{"compound": "Cs2 H6 Na1 Sc1", "space_group": "No. 225", "method": "MS-PBEl", "V/N [Å³/atom]": 19.4}
{"compound": "Co1 Ir1 Mo1 W1", "space_group": "No. 47", "system": "(001) in-plane biaxial strain of +2.4%", "method": "optPBE-vdW", "V/N [Å³/atom]": 14.7}
{"compound": "AgF", "space_group": "P63/mmc", "method": "PET-OMAD-S (machine-learned potential)", "V/N [Å³/atom]": 13.6, "measured": "AgF (Fm-3m): volume = 14.89 Å³/atom (diffraction)"}
{"compound": "Ag1 Au2 Ca2", "space_group": "No. 71", "method": "r2SCAN", "V/N [Å³/atom]": 23.5}
{"compound": "Sc5Zn2Ga5", "space_group": "Immm", "method": "r2SCAN", "V/N [Å³/atom]": 18.3}
{"compound": "Bi1 In2 Ni4 Sb1 Ti4", "space_group": "No. 82", "system": "(001) in-plane biaxial strain of -1%", "method": "HSEsol", "V/N [Å³/atom]": 16.6}
{"compound": "GeSi2N4", "space_group": "R-3m", "method": "r2SCAN", "V/N [Å³/atom]": 10.2}
{"compound": "potassium pentafluoroaluminate", "space_group": "No. 123", "method": "sX-LDA", "V/N [Å³/atom]": 14.7, "measured": "volume = 16.45 Å³/atom (diffraction)"}
{"compound": "cesium telluride", "space_group": "No. 225", "method": "HSE06", "V/N [Å³/atom]": 60.0}
{"compound": "Nb3 Ta2 Ti1", "space_group": "No. 123", "system": "ε_[110] = +1.5%, uniaxial", "method": "HSE06", "V/N [Å³/atom]": 17.8}
{"compound": "Au6 Ce1 Si2", "space_group": "No. 123", "method": "r2SCAN", "V/N [Å³/atom]": 18.3}
{"compound": "Cd3 Cu1", "space_group": "No. 25", "method": "SOGGA", "V/N [Å³/atom]": 17.8}
{"compound": "Y6LuScO2", "space_group": "Fm-3m", "method": "r2SCAN", "V/N [Å³/atom]": 23.5}
{"compound": "Fe2ZnSi", "space_group": "P4/mmm", "method": "PET-OMat-S (machine-learned potential)", "V/N [Å³/atom]": 11.4}
{"compound": "B1 O4 Sc1 Sr1", "space_group": "No. 62", "method": "r2SCAN", "V/N [Å³/atom]": 12.5}
{"compound": "Cs1 In2 K1 Pb2", "space_group": "No. 99", "method": "r2SCAN", "V/N [Å³/atom]": 38.5}
{"compound": "Er2 Rh3 Si1", "space_group": "No. 166", "method": "r2SCAN", "V/N [Å³/atom]": 16.8}
{"compound": "Al4 As2 Ga1 Sb3", "space_group": "No. 119", "method": "PBEsol", "V/N [Å³/atom]": 26.5}
{"compound": "Al6 La1 Mn1", "space_group": "No. 123", "system": "spins antiparallel between neighbouring (110) planes", "method": "r2SCAN", "V/N [Å³/atom]": 19.6}
{"compound": "Sr2GdTaO6", "space_group": "P21/c", "method": "r2SCAN", "V/N [Å³/atom]": 14.3}
{"compound": "Ge3 La2 Ni1", "space_group": "No. 69", "method": "r2SCAN", "V/N [Å³/atom]": 22.3}
{"compound": "orthorhombic tin monosulfide", "space_group": "No. 62", "system": "at 3 gigapascals", "method": "r²SCAN+rVV10", "V/N [Å³/atom]": 22.7, "measured": "SnS (Pnma) at ambient pressure: volume = 24.19 Å³/atom (diffraction)"}
{"compound": "Br2 I4 Tl2 Zr1", "space_group": "No. 12", "method": "r²SCAN+rVV10", "V/N [Å³/atom]": 36.7}
{"compound": "BaMnPF", "space_group": "P4/nmm", "method": "r2SCAN", "V/N [Å³/atom]": 20.7, "measured": "volume = 20.75 Å³/atom (293 K, diffraction)"}